Simulation summary

O6ScTaYb2 (No. 2) / DFT-r2SCAN / electronic dielectric permittivity εel (r2SCAN meta-GGA) 11.50
AsNaSSe (No. 9) / DFT-r2SCAN / electronic dielectric permittivity εel (r2SCAN meta-GGA) 6.79
high-temperature clinoenstatite (MgSiO3) (C2/c) / DFT-r2SCAN / electronic dielectric permittivity εel (r2SCAN meta-GGA) 2.68 [experiment: MgSiO3 (Pbca): electronic permittivity 2.69 (along b, 60 K, polarised infrared reflectance)]